DFT results

hexagonal Mg2Ni by r2SCAN => calculated band gap 0.00 eV
HgZnSn2As4 [I-4] by r2SCAN => volume 26.8 Å³/atom
C12H10Cl2N2S2 [P2_1/c] by r²SCAN+rVV10 shifted to the HSE06 gap => onset of direct absorption at 1 per μm 3.82 eV, calculated onset above band gap 0.25 eV, onset of direct absorption at 10 per μm 3.82 eV, direct absorption at 589 nm 0.00 per μm, efficiency of an ideal solar cell 0.5 μm thick by direct absorption 0.2 %
CaAu5Cd [I-4m2] by r2SCAN => volume 19.9 Å³/atom
Lu2AsBi [R-3m] by HSE06 => lowest optical phonon at the zone centre (negative if imaginary) 83.73 cm⁻¹
pyrochlore calcium pyroniobate, Mo_Nb, 1 in 8 by PBEsol => calculated widest gap near the Fermi level 1.109 eV, calculated gap between filled and empty levels 0.000 eV [lab value: undoped Ca2Nb2O7 (phase not stated): band gap = 4.3 eV (powder)]
double perovskite Ba2ScSbO6, F_O by r²SCAN with HSE06 band edges => zero phonon line (hole capture at charge -1) 3.76 eV, relaxation energy (hole capture at charge -1) 1.23 eV, mean phonon energy (hole capture at charge -1) 73 meV, lower bound on the Huang Rhys factor (hole capture at charge -1) 16.9, emission peak if radiative (hole capture at charge -1) 2.53 eV
silver thioaluminate (AgAlS2) [Aem2] by r²SCANh => calculated band gap 1.82 eV [lab value: AgAlS2 (I-42d): band gap = 3.13 eV (single crystal, room-temperature gap)]
Tl2Zn(SO4)2·6H2O [P21/c], (001) surface, ending in H (out of OH2) over half a plane of H, OH (out of OH2), 2 O, H, Tl, O, SH, O, O, H, ZnO2, H, O, O, SH, O, Tl, H, 2 O, OH2, 2 H, OH2 and 2 O by r2SCAN => filled surface states above valence top 0.32 eV, tensile surface stress averaged over directions 0.2 N/m
HgZn4S3Se2 [I-4m2] by PBEsol => elastic Debye temperature 266.9 K
weberite-type Na2MgFeF7 by r²SCAN+U => energy above hull 2 meV/atom, density 3.15 g/cm³
Rb3PCl6 [P21/c] by r²SCAN+rVV10 => energy above hull 75 meV/atom, cohesive energy 3.04 eV/atom, density 2.72 g/cm³